When a carbon-for-silicon substitution adjacent to a zirconium-for-silicon substitution in alpha-quartz SiO<sub>2</sub> is calculated with HSE06 hybrid DFT (remark: C_Si–Zr_Si(-2) has rearranged away from the named sites; the host may rearrange around C_Si–Zr_Si(-2); shallow levels aren't counted), the lowest charge at which the defect is stable is -2 e.
When ScInAl<sub>2</sub>N<sub>4</sub> (#10) is calculated with PET-OMAD-S (machine-learned potential), the Hill shear modulus is 139.6 GPa, the aggregate Young's modulus Y (VRH) is 345.4 GPa, the Poisson's ratio from the Hill-averaged bulk and shear moduli is 0.238, the v<sub>L</sub> (polycrystal) is 8.530 km s⁻¹, the polycrystalline shear wave velocity is 5.004 km s⁻¹ and the Θ<sub>D</sub> (elastic) is 765.4 K.
We ran r2SCAN meta-GGA on La<sub>3</sub>NiAu (#12) and found that its electric field gradient V<sub>zz</sub> at Ni is -7.72 ×10²¹ V/m², its nickel electric field gradient (EFG) asymmetry parameter is 0.71, its Ni quadrupolar coupling magnitude is 30.2 MHz and its highest Ni NQR frequency is 16.3 MHz.
We ran HSE06 hybrid DFT on Na<sub>15</sub>Sn<sub>4</sub>ReO<sub>18</sub>F<sub>2</sub> (#3) and found that its computed smallest valence-to-conduction band separation at the same k-point is 1.63 eV and its computed electronic band gap E<sub>g</sub> with SOC included is 1.44 eV.
When Pd<sub>4</sub>SbTe (#36) is calculated with r2SCAN meta-GGA, the DOS at the Fermi level is 0.35 per eV per atom.
When the (100) surface of Y2MoCrSi2C (Cm) (ending in Y over C) is calculated with r2SCAN meta-GGA, the workfunction is 2.6 eV.
We ran r2SCAN+rVV10, from the optical spectrum on Ba<sub>4</sub>SI<sub>3</sub> (#166) and found that its ħω_p (Drude) is 3.27 eV.
When Ba<sub>2</sub>Sn (#62) (300 K) is calculated with r2SCAN meta-GGA, the lattice thermal conductivity (k<sub>L</sub>) is 0.79 W m⁻¹ K⁻¹, the lattice thermal conductivity κ<sub>l</sub> in the absence of isotopic disorder is 0.79 W m⁻¹ K⁻¹, the lattice thermal conductivity at a grain size of 100 nm is 0.65 W m⁻¹ K⁻¹, the lattice heat diffusivity is 0.86 mm²/s, the C<sub>V</sub>/V is 0.92 MJ/(m³ K) and the heat-capacity-weighted anharmonic phonon linewidth as a percentage of frequency is 2.9.
We ran r2SCAN+rVV10 shifted to the HSE06 gap on CsMnNpS<sub>3</sub> (#11) and found that its RI (long-wavelength limit) is 2.33, its ε<sub>∞</sub> is 5.43, its 589 nm refractive index is 2.64, its long-wavelength Δn is 0.434, its optical anisotropy Δn (589 nm) is 1.128 and its lowest photon energy with direct absorption coefficient α<sub>dir</sub> ≥ 1 μm⁻¹ is 1.81 eV.
When BaMg<sub>2</sub>N<sub>2</sub> (#139) is calculated with r2SCAN meta-GGA, the electric field gradient V<sub>zz</sub> at Ba is -1.97 ×10²¹ V/m², the barium electric field gradient (EFG) asymmetry parameter is 0.00, the Ba quadrupolar coupling magnitude is 11.3 MHz, the highest Ba NQR frequency is 5.63 MHz, the electric field gradient V<sub>zz</sub> at Mg is 1.53 ×10²¹ V/m² and the magnesium electric field gradient (EFG) asymmetry parameter is 0.00.
We ran r2SCAN meta-GGA on HfPdH (#63) and found that its bulk modulus K is 164 GPa.
When CsAmTe<sub>2</sub> (#166) is calculated with r2SCAN+rVV10, the interband part of Im ε(ω) at a photon energy of 3 eV is 3.6 and the interband part of Im ε(ω) at a photon energy of 5 eV is 5.6.
We ran r2SCAN+U and HSE06 on CeB2O4Cl (P-1) and found that its ε<sub>∞</sub> is 3.19, its ε<sub>ion</sub> is 7.44, its optical refractive index is 1.79, its linear birefringence is 0.050, its reflectivity below the band gap is 0.080 and its optical polarizability is 10.8 Å³ per formula unit.
We ran MS2 on tetragonal BaWO<sub>4</sub> (remark: without LO-TO splitting) and found that its highest Γ-point phonon frequency is 938 1/cm. In the lab, it shows a highest zone-centre phonon of 926 cm⁻¹ (scheelite, single crystal, 300 K, Raman scattering).
When SrCaPt<sub>2</sub> (#187) is calculated with r2SCAN meta-GGA, the interband part of Im ε(ω) at a photon energy of 3 eV is 7.8 and the interband part of Im ε(ω) at a photon energy of 5 eV is 8.7.
We ran r2SCAN meta-GGA on PrAuSn (P63mc) and found that its electric field gradient V<sub>zz</sub> at Sn is 8.04 ×10²¹ V/m² and its tin electric field gradient (EFG) asymmetry parameter is 0.00.